{"formula": "Rb2K5O2Br3", "sg": "I4/mmm", "xc": "r2SCAN+rVV10", "distance to the convex hull [meV/atom]": 0.0, "crystal binding energy relative to isolated atoms [eV per atom]": 2.97, "D_calc [g/cm^3]": 2.93}
{"formula": "Ba4 Ir3 O12 Ta1", "sg": "R-3m", "xc": "r2SCAN", "distance to the convex hull [meV/atom]": 0.0, "crystal binding energy relative to isolated atoms [eV per atom]": 5.86, "D_calc [g/cm^3]": 9.01, "formation enthalpy with spin-orbit coupling [eV per atom]": -2.290}
{"formula": "As2 O7 Zn2", "sg": "C2/c", "xc": "r2SCAN", "distance to the convex hull [meV/atom]": 0.0, "crystal binding energy relative to isolated atoms [eV per atom]": 4.08, "D_calc [g/cm^3]": 4.84}
{"formula": "K1 Se3 Si1", "sg": "P-1", "xc": "r2SCAN+rVV10", "distance to the convex hull [meV/atom]": 31, "crystal binding energy relative to isolated atoms [eV per atom]": 3.59, "D_calc [g/cm^3]": 3.59}
{"formula": "Sr2CaF7", "sg": "C2/m", "xc": "r2SCAN", "distance to the convex hull [meV/atom]": 65, "crystal binding energy relative to isolated atoms [eV per atom]": 4.94, "D_calc [g/cm^3]": 4.10}
{"formula": "Br4 Gd3 Np1 O4", "sg": "Amm2", "xc": "r2SCAN+rVV10", "distance to the convex hull [meV/atom]": 0.0, "crystal binding energy relative to isolated atoms [eV per atom]": 6.07, "D_calc [g/cm^3]": 7.46, "formation enthalpy with spin-orbit coupling [eV per atom]": -3.123}
{"formula": "Be2 Bi1 F8 Rb1", "sg": "R32", "xc": "r2SCAN", "distance to the convex hull [meV/atom]": 57, "crystal binding energy relative to isolated atoms [eV per atom]": 4.58, "D_calc [g/cm^3]": 4.33, "formation enthalpy with spin-orbit coupling [eV per atom]": -3.057}
{"formula": "F3 O1 Sb1", "sg": "P21/c", "xc": "r2SCAN+rVV10", "distance to the convex hull [meV/atom]": 59, "crystal binding energy relative to isolated atoms [eV per atom]": 3.78, "D_calc [g/cm^3]": 4.85, "formation enthalpy with spin-orbit coupling [eV per atom]": -2.111}
{"formula": "Hf1 S3 Sn1", "sg": "P21/m", "xc": "r2SCAN+rVV10", "distance to the convex hull [meV/atom]": 92, "crystal binding energy relative to isolated atoms [eV per atom]": 5.09, "D_calc [g/cm^3]": 5.47, "formation enthalpy with spin-orbit coupling [eV per atom]": -1.206, "expt.": "Hf1 S3 Sn1 (orthorhombic, Pnma): density = 5.578 g/cm³ (calculated from X-ray cell)"}
{"formula": "Ba3 Mn2 O8", "sg": "R-3m", "xc": "r2SCAN+U", "distance to the convex hull [meV/atom]": 0.0, "D_calc [g/cm^3]": 5.33, "expt.": "density = 5.25 g/cm³"}
{"formula": "Ag3 Cl2 F6 P1", "sg": "C2/m", "xc": "r2SCAN", "distance to the convex hull [meV/atom]": 0.0, "crystal binding energy relative to isolated atoms [eV per atom]": 3.50, "D_calc [g/cm^3]": 4.52}
{"formula": "Co2 Si2 U1", "sg": "I4/mmm", "xc": "r2SCAN", "remark": "One compound that might be among its lowest competing phases, U6Co30Si19 (from the Materials Project, space group P6_3/m, with 110 atoms in its primitive cell), went uncalculated, so the energy above the hull may be too low", "distance to the convex hull [meV/atom]": 0.0}
{"formula": "As2 Fe2 N1 Sr2", "sg": "C2/m", "xc": "r2SCAN", "distance to the convex hull [meV/atom]": 0.0, "crystal binding energy relative to isolated atoms [eV per atom]": 4.24, "D_calc [g/cm^3]": 5.40}
{"formula": "Mn1 S2 Zn1", "sg": "P3m1", "xc": "r2SCAN", "distance to the convex hull [meV/atom]": 17, "crystal binding energy relative to isolated atoms [eV per atom]": 3.69, "D_calc [g/cm^3]": 3.73}
{"formula": "Au1 Br6 Pb2", "sg": "P21/c", "xc": "r2SCAN+rVV10", "distance to the convex hull [meV/atom]": 29, "crystal binding energy relative to isolated atoms [eV per atom]": 2.83, "D_calc [g/cm^3]": 6.72, "formation enthalpy with spin-orbit coupling [eV per atom]": -0.658}
{"formula": "O2 Sb1 Sr1 Te1", "sg": "Cmcm", "xc": "r2SCAN", "distance to the convex hull [meV/atom]": 86, "crystal binding energy relative to isolated atoms [eV per atom]": 4.22, "D_calc [g/cm^3]": 5.37, "formation enthalpy with spin-orbit coupling [eV per atom]": -1.756}
{"formula": "Cu1 Se3 Sm1 Sr1", "sg": "Cmcm", "xc": "r2SCAN+rVV10", "remark": "4f levels left out", "distance to the convex hull [meV/atom]": 0.0, "D_calc [g/cm^3]": 6.02}
{"formula": "I2 Sc1 Se2", "sg": "P-1", "xc": "r2SCAN+rVV10", "distance to the convex hull [meV/atom]": 88, "crystal binding energy relative to isolated atoms [eV per atom]": 3.51, "D_calc [g/cm^3]": 4.48, "formation enthalpy with spin-orbit coupling [eV per atom]": -1.000}
{"formula": "CaBeF4", "sg": "I41/amd", "xc": "r2SCAN", "distance to the convex hull [meV/atom]": 0.0, "crystal binding energy relative to isolated atoms [eV per atom]": 5.47, "D_calc [g/cm^3]": 2.89}
{"formula": "manaksite (KNaMnSi4O10)", "xc": "r2SCAN+U", "distance to the convex hull [meV/atom]": 0.0, "D_calc [g/cm^3]": 2.73, "expt.": "density = 2.73 g/cm³ (manaksite, measured specific gravity)"}
{"formula": "Cd6SnO8", "sg": "Fm-3m", "xc": "r2SCAN", "distance to the convex hull [meV/atom]": 15, "crystal binding energy relative to isolated atoms [eV per atom]": 3.54, "D_calc [g/cm^3]": 7.44, "formation enthalpy with spin-orbit coupling [eV per atom]": -1.373}
{"formula": "TiO2", "sg": "P3121", "xc": "r2SCAN", "distance to the convex hull [meV/atom]": 135, "crystal binding energy relative to isolated atoms [eV per atom]": 6.65, "D_calc [g/cm^3]": 2.46, "expt.": "TiO2 (phase not stated): cohesive energy = 456 kcal/mol; TiO2 (tetragonal 4/mmm): density = 4250 kg/m³ (single crystal)"}
{"formula": "K2 Nd2 S6 U1", "sg": "C2/m", "xc": "r2SCAN+rVV10", "remark": "4f levels left out", "distance to the convex hull [meV/atom]": 42, "D_calc [g/cm^3]": 4.09, "M_tot (excl. 4f) [μB per formula unit]": 0.00, "formation enthalpy with spin-orbit coupling [eV per atom]": -2.010}
{"formula": "As2 Ca1 Ga2", "sg": "P63/mmc", "xc": "r2SCAN", "distance to the convex hull [meV/atom]": 0.0, "crystal binding energy relative to isolated atoms [eV per atom]": 3.48, "D_calc [g/cm^3]": 4.78, "expt.": "As2 Ca1 Ga2 (trigonal): density = 4.793 g/cm³ (200 K, calculated from X-ray cell)"}